Computed values

crystal & symmetry & system & functional & remark & result & observed \\
\hline
PdCoY$_{3}$ & C2/m, no. 12 & - & r2SCAN & - & mean atomic volume 23.6 A^3/atom & - \\
AlCuSrGe$_{2}$ & I$\bar{4}$m2, no. 119 & - & r2SCAN & - & resistivity × MFP, worst axis 27.7 ×10⁻¹⁶ Ω m² & - \\
carbon diselenide & P4$_{2}$/mnm, no. 136 & input structure in space group P42/mnm & rVV10 & - & heat of formation 0.69 eV per atom & - \\
P$_{4}$N$_{4}$Br$_{8}$ & P4$_{2}$/n, no. 86 & - & r2SCAN+rVV10 & - & m$_{e}$* (∥ ab) 1.2 m_0; effective electron mass in the c direction 1.3 m_0 & - \\
Fe$_{2}$NdBaO$_{5}$ & P4/mmm, no. 123 & - & r2SCAN+U shifted to the HSE06 gap & 4f levels left out & calculated energy difference ΔE (absorption onset minus band gap) 0.11 eV & - \\
Ca2SiO4 & P21/c & temperature: 300, mass of: Ca, mass: 173.0 & Boltzmann equation in PET-MAD, on a structure that the potential relaxed and DFT didn't, with Ca's mass set to 173 & - & average κ$_{L}$ at room temperature (MLIP, BTE, one element's mass modified) 1.93 W/m-K; largest eigenvalue of the κ$_{l}$ tensor at room temperature (Peierls–Boltzmann equation, machine-learned force field, mass of one species rescaled) 2.13 W/m-K; smallest principal value of the MLIP-based BTE lattice thermal conductivity tensor at room temperature with the mass of one element artificially altered 1.66 W/m-K; MLIP-BTE phonon thermal conductivity anisotropy factor (highest/lowest direction) at room temperature with one element's atomic mass modified 1.28; average isotopically pure lattice thermal conductivity at room temperature (BTE, machine-learning potential, atomic mass of one element changed) 1.94 W/m-K; average phonon linewidth-to-frequency ratio at room temperature from the Boltzmann transport equation using a machine-learned potential with the mass of one element altered 3.07 % & - \\
MgMn2S4 & Imma & - & r2SCAN & - & mean net atomic charge of Mg from Bader analysis 1.70 e; mean net atomic charge of Mn from Bader analysis 1.34 e; mean net atomic charge of S from Bader analysis -1.09 e & - \\
Cu$_{7}$Si & Fm$\bar{3}$m, no. 225 & - & r2SCAN & - & ħω_p 6.1 eV; Fermi velocity v$_{F}$ (rms) 0.88 ×10⁶ m/s; D(E$_{F}$) including both spins 0.21 per eV per atom; electron–phonon coupling constant λ 0.20; λ$_{tr}$ 0.22; λ$_{tr}$-weighted median phonon energy 20 meV & - \\
Bi$_{5}$InHg$_{2}$ & Cm, no. 8 & - & r2SCAN+rVV10 & - & plasma frequency 3.84 eV; square root of the mean-square Fermi velocity 6.69 ×10⁵ m/s; bulk resistivity × electron mean free path 23.9 ×10⁻¹⁶ Ω m²; minimum plasma frequency 3.42 eV; maximum plasma energy ħω_p 4.43 eV; product of bulk resistivity and mean free path (ρ$_{0λ}$) along the optimal axis 20.0 ×10⁻¹⁶ Ω m² & - \\
VO2 & Pca21 & - & r2SCAN+U & - & shear modulus 104 GPa; Young's modulus of elasticity 271 GPa; Poisson's coefficient ν 0.31; density 4.69 g cm⁻³; bulk modulus under hydrostatic loading 233 GPa; universal anisotropy index A^U 0.31 & VO2 (P21/c): density = 4.68 g/cm³; VO2 (monoclinic M1, P21/c): bulk modulus = 194 GPa (single crystal, 300 K, single-crystal XRD equation of state) \\
digallium tritelluride & Cc, no. 9 & - & r2SCAN+rVV10 & - & shortest Ga–Te distance 2.55 angstrom & - \\
K2CeCuCl8 & P-1 & - & r2SCAN+U+rVV10 & - & electric field gradient (EFG) V$_{zz}$ at potassium nuclei 0.94 ×10²¹ V/m²; (V$_{xx}$ − V$_{yy}$)/V$_{zz}$ at the K site 0.41; K quadrupolar coupling magnitude 1.37 MHz; highest K NQR frequency 0.704 MHz; electric field gradient (EFG) V$_{zz}$ at copper nuclei -12.3 ×10²¹ V/m²; (V$_{xx}$ − V$_{yy}$)/V$_{zz}$ at the Cu site 0.03 & - \\